Simulation summary

r2SCAN gives PtGeSe (space group Pca2₁, orthorhombic) a volume of 18.6 Å³ per atom. Measurements on it find a volume of 18.24 Å³/atom (diffraction).

r2SCAN+rVV10 gives NaCuThSe3 (space group Cmcm) a volume of 24.8 Å³ per atom.

r2SCAN+rVV10 predicts that BiLaLi (space group P6₃/mmc, hexagonal) has a states at Fermi level with spin-orbit coupling of 0.65 per eV per atom.

r2SCAN with HSE06 band edges gives antisite Mg on the Al sublattice (Mg_Al) in calcium titanate-type magnesium aluminate (remark: further charges may be stable) a unpaired electrons (charge 0) of 1 and a unpaired electrons (charge -1) of 0.00.

HSE06 predicts that the (110) surface of AgCaSr (space group I4mm, tetragonal) (10.7 Å thick film) has a work function of 2.68 eV.

r2SCAN gives IrScBa₃O₆ (space group R3̄c, rhombohedral) a mean phonon frequency (Ba) of 111 cm-1, a mean phonon frequency (Sc) of 290 cm-1, a mean phonon frequency (Ir) of 176 cm-1 and a mean phonon frequency (O) of 385 cm-1.

r2SCAN+U gives V₂Si₂O₇ (space group Fd3̄m, cubic) an electrons per atom (filled shells, V 3d) of 3.1, a band centre from the valence band top (filled shells, V 3d) of -2.14 eV, an electrons per atom (filled shells, Si 3p) of 0.9, a band centre from the valence band top (filled shells, Si 3p) of -6.70 eV, an electrons per atom (filled shells, O 2p) of 5.1 and a band centre from the valence band top (filled shells, O 2p) of -4.48 eV.

r2SCAN+rVV10 predicts that Pmmn Cu₃Sn(100) with a P6₃/mmc La(0001) overlayer has a work of separation of 2.28 J/m², a shortest distance across of 2.89 Å and a contact potential of -1.37 eV.

r2SCAN predicts that Pd₂ScGe₃ (space group I4/mmm, tetragonal) has a states at the Fermi level per eV per atom of its element (Sc 3d) of 0.72, a states at the Fermi level per eV per atom of its element (Pd 4d) of 0.40, a states at the Fermi level per eV per atom of its element (Ge 4s) of 0.037 and a states at the Fermi level per eV per atom of its element (Ge 4p) of 0.29.

r2SCAN predicts that CrScMgS₄ (space group Imma, orthorhombic) (at 600 kelvin) has a lattice thermal conductivity of 6.1 W/(m K), an isotopically pure lattice thermal conductivity of 6.2 W/(m K), a lattice thermal conductivity in 100 nm grains of 3.7 W/(m K), a lattice thermal diffusivity of 3.1 mm²/s, an isochoric heat capacity of 1.98 MJ/(m³ K) and a heat capacity weighted anharmonic linewidth percent of frequency of 2.0.

r2SCAN+rVV10 gives C₁₉H₁₅BrN₂O (space group P1̄, triclinic) a volume of 10.1 Å³ per atom.

r2SCAN gives NbAl2Co (space group I4/mmm) (no spin) a density of states within about 0.4 eV of the Fermi level of 1.076 states/eV per atom.

HSE06 gives a C–Zr defect pair (C_O–Zr_In) in c-indium oxide (remark: C_O–Zr_In(+2) has rearranged away from the named sites) a net spin moment (charge +2) of 1 μB.

r2SCAN+rVV10 predicts that HgKPS₄ (space group I4̄, tetragonal) (remark: doubtful: it relaxed to a cell whose proportions differ from the given one's by over 8%) has a volume of 29.2 Å³ per atom.

r2SCAN predicts that PdZr₂Si₂ (space group C2/m, monoclinic) has a mean Bader charge (Zr) of 1.44 e, a mean Bader charge (Pd) of -1.12 e and a mean Bader charge (Si) of -0.88 e.

r2SCAN predicts that VPuSi₃ (space group P6₃/mmc, hexagonal) has a formation energy of -0.58 eV per atom.

HSE06 gives CoBi₂O₅ (space group C2/c, monoclinic) a calculated least direct gap of 0.59 eV and a calculated band gap with spin-orbit coupling of 0.59 eV.

r2SCAN predicts that Ba3ReN4 (space group Pmn21) has a field gradient Vzz (Re) of 15.3 ×10²¹ V/m², a field gradient's asymmetry (Re) of 0.04, a quadrupole coupling size (Re) of 716 MHz and a highest NQR line (Re) of 215 MHz.

r2SCAN gives Al₂Hf₂Sc (space group P4/mbm, tetragonal) a site moments (Sc) of 0.13 μB and a site moments (Hf) of 0.04 μB.

r2SCAN+rVV10 gives Fm3̄m CaF₂(111) with a R3̄m NaTmS₂(0001) overlayer a work of separation of 0.46 J/m², a shortest distance across of 2.38 Å and an interface dipole of -0.98 eV.

WC gives BaCuZnAl (space group R3m) a density of states within about 0.2 eV of the Fermi level of 0.586 states/eV per atom and a mean Fermi velocity of 4.656 10⁵ m/s.

r2SCAN predicts that the (100) surface of Co₂₁Ge₂B₆ (space group Fm3̄m, cubic) (terminated by a half layer of Ge, with B beneath) has an outer atoms move out from slab middle (Ge) of -0.20 Å.

r2SCAN and r2SCAN+rVV10 predicts that Ba2ScInS5 (space group Cmc21) (remark: signs depend on the cell's orientation) has an electrons' part of the Pockels coefficient (r13) of 1.12 pm/V, an electrons' part of the Pockels coefficient (r51) of 1.21 pm/V, an electrons' part of the Pockels coefficient (r42) of -0.27 pm/V, an electrons' part of the Pockels coefficient (r23) of -0.26 pm/V and an electrons' part of the Pockels coefficient (r33) of -0.41 pm/V.

r2SCAN shifted to the HSE06 gap predicts that RhSr₂BaO₅ (space group Immm, orthorhombic) has a refractive index at long wavelengths of 2.79, an electronic permittivity of 7.81, a birefringence at long wavelengths of 1.642, a birefringence at 589 nm of 1.182 and an onset of direct absorption at 1 per μm of 1.70 eV.